Q: What unit-cell volume has been measured for Ti3Sb (A15, Pm-3n, Z = 2)?
A: 142 Å³.

Q: What unit-cell volume has been measured for Co5Si2B (I4/mcm, Z = 4)?
A: 316 Å³.

Q: What unit-cell volume has been measured for AmSb (rocksalt, Fm-3m, 8 atoms per cell, annealed at 1000 °C)?
A: 243 Å³.

Q: What unit-cell volume has been measured for RuTe2 (Pnnm, 6 atoms per cell)?
A: 136 Å³.

Task: give the experimental result for ZnBi2B2O7 (Pba2, Z = 4, 293 K, diffraction).
Answer: unit-cell volume 582 Å³

Q: What unit-cell volume has been measured for Ba2FeReO6 (Fm-3m, Z = 4, 300 K, X-ray diffraction)?
A: 523 Å³.

Q: What unit-cell volume has been measured for SmFeC2 (Amm2, Z = 2, polycrystal, powder diffraction)?
A: 103 Å³.

Task: give the experimental result for Ag3Sb (Pmm2, 4 atoms per cell, diffraction).
Answer: unit-cell volume 75 Å³

Q: What unit-cell volume has been measured for USb2 (Cu2Sb type, P4/nmm, Z = 2)?
A: 160 Å³.

Task: give the experimental result for Ho6Ga21Co7 (P4/mbm, Z = 2, diffraction).
Answer: unit-cell volume 1150 Å³

Q: What unit-cell volume has been measured for Ti (P63/mmc, 2 atoms per cell, polycrystal, time-of-flight neutron diffraction)?
A: 35 Å³.

Q: What unit-cell volume has been measured for TbTlPd (P-62m, Z = 3, diffraction)?
A: 196 Å³.

Task: give the experimental result for Pr4S3NCl3 (P63mc, 22 atoms per cell, diffraction).
Answer: unit-cell volume 512 Å³

Q: What unit-cell volume has been measured for CaFe2O4 (orthorhombic CaFe2O4 type, Pnma, Z = 4, Pnma setting, diffraction)?
A: 298 Å³.

Task: give the experimental result for LaF3 (hexagonal, P-3c1, 24 atoms per cell).
Answer: unit-cell volume 329 Å³

Q: What unit-cell volume has been measured for Y2AlSi2 (Immm, 10 atoms per cell, single crystal, single-crystal X-ray diffraction)?
A: 202 Å³.

Q: What unit-cell volume has been measured for LaHg (Pm-3m, Z = 1, diffraction)?
A: 58 Å³.

Q: What unit-cell volume has been measured for NiSb (NiAs type, P63/mmc, 4 atoms per cell)?
A: 68 Å³.

Q: What unit-cell volume has been measured for KPb (I41/acd, Z = 32, diffraction)?
A: 2510 Å³.

Task: give the experimental result for Si3Bi4O12 (I-43d, Z = 4, diffraction).
Answer: unit-cell volume 1080 Å³

Q: What unit-cell volume has been measured for C8H8Br2N2O3 (Cc, Z = 4, 173 K, diffraction)?
A: 1050 Å³.

Task: give the experimental result for NaLuO2 (R-3m, hexagonal axes, 12 atoms per cell).
Answer: unit-cell volume 161 Å³

Q: What unit-cell volume has been measured for CdCu3Mn4O12 (CaCu3Mn4O12 type, Im-3, Z = 2)?
A: 379 Å³.

Task: give the experimental result for Eu7Cu44As23 (Fm-3m, Z = 4, 295 K, diffraction).
Answer: unit-cell volume 4630 Å³

Task: give the experimental result for Ba3Ta2CdO9 (P-3m1, 15 atoms per cell, powder XRD).
Answer: unit-cell volume 216 Å³

Task: give the experimental result for H10WC4Cl4O2 (Cc, Z = 4, 100 K, diffraction).
Answer: unit-cell volume 1070 Å³

Q: What unit-cell volume has been measured for Cu3Se2 (umangite, P-421m, 10 atoms per cell)?
A: 176 Å³.

Task: give the experimental result for C3N4 (I-42m, 14 atoms per cell, single crystal, synchrotron single-crystal XRD).
Answer: unit-cell volume 83 Å³

Task: give the experimental result for Fe3B6Ni20 (Cr23C6 type, Fm-3m, 116 atoms per cell).
Answer: unit-cell volume 1160 Å³

Task: give the experimental result for CH3ON (P-1, Z = 6, 120 K, diffraction).
Answer: unit-cell volume 342 Å³

Q: What unit-cell volume has been measured for LuAl2 (Cu2Mg type, Fd-3m, 24 atoms per cell)?
A: 464 Å³.

Task: give the experimental result for WP (MnP-type orthorhombic, Pnma, Z = 4, 300 K, Pnma setting, powder X-ray diffraction).
Answer: unit-cell volume 115 Å³